r2SCAN meta-GGA run on hexagonal Hf4C3As in P63/mmc finished: density of states at the Fermi level = 0.20 per eV per atom
r²SCAN+rVV10 run on (HBr)(HI) in Cm finished: electron mass 2° off the [101] direction = 0.28 m_0, electron mass 2° off the [10−1] direction = 1.1 m_0, electron effective mass me* along the b direction = 2.0 m_0
r²SCAN with HSE06 band edges run on hexagonal Tb3WO9B in P63, oxygen vacancy (V_O), site 6c at 0.2 0.73 0.67, in the growth that favours it most (remark: further charges may be stable) finished: E_f(q = +2, EF = E_VBM) = -5.57 eV, E_f(q = +1, EF = E_VBM) = -2.05 eV, E_f(q = 0, EF = E_VBM) = 1.72 eV
r2SCAN meta-GGA run on tetragonal SnNi4Ca2Sb3 in P-4m2 finished: electron occupation of the 5s subshell per antimony atom = 1.7, mean energy of the filled antimony 5s states measured from the Fermi level = -10.10 eV, electron occupation of the 5p subshell per antimony atom = 4.0, mean energy of the filled antimony 5p states measured from the Fermi level = -3.68 eV
r²SCAN+rVV10 shifted to the HSE06 gap run on Cs3KMg2Cl8 in P-3m1 finished: zero-frequency electronic refractive index = 1.58, ε_inf = 2.49, index of refraction at 589 nm = 1.60, Δn (long-wavelength limit) = 0.021, birefringence at 589 nm = 0.023, Abbe's number = 50
MS2 run on lonsdaleite (C) in P63/mmc finished: V/N = 6 Å^3/atom [lab value: volume = 5.66 Å³/atom (diffraction)]
HSE12 run on tetragonal Al2Ru3Si in P4/mmm, on the lattice of Co3Al2Si finished: calculated bandgap = 0.0 eV
PET-OMat-S (machine-learned potential) run on tetragonal Li5PSe in P4/mmm finished: V/N = 15 Å^3/atom
r²SCAN+rVV10 run on orthorhombic NiTaRb2S4 in Fddd finished: a-axis hole mass mh,a = 4.7 m_0, hole effective mass along the b axis = 16 m_0
HSE06 with spin–orbit coupling run on ilmenite SnZnO3, p-type transport finished: S at carrier concentration 1e+18 cm⁻³ and T = 300 K = 804 μV/K, S at carrier concentration 1e+19 cm⁻³ and T = 300 K = 606 μV/K, S at carrier concentration 1e+20 cm⁻³ and T = 300 K = 408 μV/K, S at carrier concentration 1e+21 cm⁻³ and T = 300 K = 214 μV/K
r²SCAN+U run on rhombohedral NpK6O6 in R-3 finished: net magnetization = 0.1 μB per atom
r²SCAN with HSE06 band edges run on orthorhombic BiSrO2Br in Cmcm, oxygen vacancy (V_O), in the growth that favours it most (remark: further charges may be stable) finished: defect formation energy E^f for a mid-gap Fermi level = 1.59 eV
r²SCAN shifted to the HSE06 gap run on Ca(BF4)2 in C2/c finished: direct optical absorption onset E_onset at 1 μm⁻¹ = 11.21 eV, calculated absorption onset relative to the band gap = 0.56 eV, direct optical absorption onset E_onset at 10 μm⁻¹ = 11.63 eV, direct optical absorption coefficient α at λ = 589 nm = 0.00 per μm, ideal solar cell efficiency η (thickness L = 0.5 μm, direct absorption) = 0.0 %
r²SCAN+U run on RbNiPO4 in R-3 finished: dNN(P–O) = 1.52 Å, dNN(Ni–O) = 2.07 Å, dNN(Rb–O) = 2.84 Å
DFT (PBEsol) run on monoclinic ZnLaF5 in C2/c, neutral copper interstitial (Cu_i), 28-atom cell, from the pure elements finished: formation enthalpy = 3.4 eV
r2SCAN meta-GGA run on monoclinic Ni19Dy3B10 in C2/m finished: shortest B–B distance = 1.80 Å, dNN(Ni–B) = 2.02 Å, dNN(Dy–Ni) = 2.75 Å, dNN(Dy–B) = 2.77 Å